Simulation summary

## CuMn2O4 [Imma]
r²SCAN+U results
calculated band-gap energy: 0.21 eV

## HgGeF6 [R-3]
PBEsol results
softest optical mode frequency at q = 0 (negative if unstable): 97.39 cm⁻¹
average ε_∞: 2.671
direction-averaged n(0): 1.634

## WRuCoSi3 [Pmm2]
r2SCAN results
formation energy per atom: -0.23 eV per atom

## Al6Ge5 [R-3c]
r2SCAN results
position of the strongest Raman peak: 213 cm⁻¹
percentage share of the strongest Raman line in the spectrum's area: 50
Raman efficiency of the strongest peak: 220000 ×10⁻⁹ per cm per sr
Raman efficiency (total): 430000 ×10⁻⁹ per cm per sr
average electronic contribution to the dielectric constant: 27.41

## tetragonal spinel Zn2GeO4
r2SCAN results
formation energy per atom: -1.75 eV per atom

## Hf3TiO8(010) slab [P-1], 2 O termination above 2 O and 2 Hf
r2SCAN results
occupied surface-state energy relative to the VBM: 0.21 eV
tensile surface stress τ averaged over in-plane directions: 2.7 N/m

## AgIn2 [P6_3/mmc]
HSEsol results
V/N: 21.6 Å^3/atom
experimental value: AgIn2 (I4/mcm): volume 22.17 Å³/atom (diffraction)

## Sr3CuAu [C2/m]
r2SCAN results
σ_abs/V for a small spherical nanoparticle in water at λ = 400–700 nm: 54 μm²/μm³
σ_abs/V for a small spherical nanoparticle in water at λ = 700–1350 nm: 6.7 μm²/μm³

## Ni2BiTe [P-6m2]
r2SCAN results
remark: metallic, and in good metals electrons carry most of the heat
B/G: 2.53
longitudinal wave speed c_L: 4.00 km s⁻¹
transverse speed of sound: 2.03 km s⁻¹
Debye-averaged speed of sound: 2.28 km s⁻¹
θ_Debye: 255 K
lower limit of lattice thermal conductivity: 0.64 W/m-K

## Ru2Pt [P-3m1]
r2SCAN results
mean ε2 over 800–2500 nm (interband only, no Drude term): 87

## BaAu2 [P6/mmm]
HSE12s results
calculated band-gap energy: 0.00 eV

## La3AlO6 [Cmc2_1], nitrogen substituting for oxygen, Wyck. 4a, frac. coords. 0 0.45 0.69
r²SCAN with HSE06 band edges results
remark: further charges may be stable
N_unpaired (q = +3): 2
N_unpaired (q = +2): 1
N_unpaired (q = 0): 1
N_unpaired (q = -1): 0.00

## PdGeTeO6 [P-31c]
r²SCAN and HSE06 results
highest longitudinal-optic (LO) polar mode frequency: 732 cm⁻¹

## BaB2S3O13 [Pnma], neutral sulfur monovacancy, Wyckoff position 8d at (0.15, 0.56, 0.06), in the S-rich limit
r2SCAN results
E_f: 8.26 eV

## FeZr3F15 [R-3c], for T = 300 K
r²SCAN+U results
a-axis phonon thermal conductivity κ_ph: 3.0 W/m-K
lattice thermal conductivity along the b axis: 3.0 W/m-K
κ_L,c: 4.8 W/m-K

## FeZn8 [Immm]
r2SCAN results
magnetic moment at the Fe site: 2.73 μ_B

## Sc2Pd6B [R-3m]
r2SCAN results
plasma energy: 3.15 eV
root mean square (RMS) electron velocity on the Fermi surface: 4.12 ×10⁵ m/s
product of resistivity and mean free path: 21.9 ×10⁻¹⁶ Ω m²
minimum plasma energy ħω_p: 2.74 eV
max. plasma freq.: 3.83 eV
ρλ product along the best axis: 15.0 ×10⁻¹⁶ Ω m²

## Ag3RuBr6Cl2 [C2/m]
HSE06 results
calculated band-gap energy: 0.00 eV

## Mg2Rh4GaSn [P4/mmm]
r2SCAN results
σ_abs/V for a small spherical nanoparticle in water at λ = 400–700 nm: 18 μm²/μm³
σ_abs/V for a small spherical nanoparticle in water at λ = 700–1350 nm: 5.7 μm²/μm³

## AgCr2F7 [Pnma]
r2SCAN results
site magnetic moment (max.): 2.35 μ_B
magnetisation μ_0M: 0.00 T
energy gain of the FM state over the most stable alternative spin configuration: -9 meV per magnetic atom

## Fr2MnH5 [I4mm]
r²SCAN + spin-orbit coupling results
magnetocrystalline anisotropy constant: 0.47 MJ/m³
magnetic anisotropy ΔE: 0.57 meV per magnetic atom

## ZnGeN2 [I-42d], (001)-plane biaxial strain: +1%, cell clamped out of plane
r2SCAN results
calculated direct gap E_g,dir: 1.892 eV
experimental value: unstrained ZnGeN2 (Pna21): band gap 3.2 eV (powder, diffuse reflectance at room temperature)

## Pr2Ir3Al [R-3m], (10-11) surface
r2SCAN results
work function: 2.98 eV

## BeHgCd2S4 [R3m]
r2SCAN results
remark: doubtful
average ε_∞: 6.076
direction-averaged n(0): 2.465

## Mg8Sn [I4/mmm]
r2SCAN results
lightness (L*): 94
CIE 1976 a* coordinate: 0.00
CIELAB b*: -1
metric chroma C*_ab: 1

## Ca3LaMn4O12 [Pm]
r²SCAN+U results
lanthanum 5d occupation number per atom: 1.2
barycentre of the filled part of the La 5d band referenced to the Fermi energy: -3.92 eV
lanthanum 4f occupation number per atom: 0.2
barycentre of the filled part of the La 4f band referenced to the Fermi energy: -2.86 eV
manganese 3d occupation number per atom: 4.8
barycentre of the filled part of the Mn 3d band referenced to the Fermi energy: -4.74 eV

## K2NaNbF6 [I4/m]
HSE06 results
calculated direct gap E_g^dir: 2.36 eV

## GdNiAs [P6_3/mmc]
PBEsol results
magnetic moment per atom: 2.36 μ_B/atom

## BaSi on Si(111)
r²SCAN with HSE06 band edges results
remark: this method failed its lab check
E_c − E_F at the interface: 0.55 eV
E_F − E_v at the interface: 0.57 eV

## Y2CoZn [P4/mmm]
r²SCAN + spin-orbit coupling results
m_orb(Co) for M ∥ c: 0.056 μ_B
Co orbital moment for magnetization along the a axis: 0.057 μ_B

## CsBrCl2 [R-3m]
r2SCAN results
softest optical mode frequency at q = 0 (negative if unstable): 58.28 cm⁻¹
average ε_∞: 3.159
direction-averaged n(0): 1.777
double refraction (n_e − n_o): 0.549

## Hg2AsP3 [P2_1], temperature: 600, bands: hse06, carriers: holes, doping: 19
strained cells' levels (r²SCAN, without spin-orbit coupling) results
deformation potential E_def of the valence band: 2.0 eV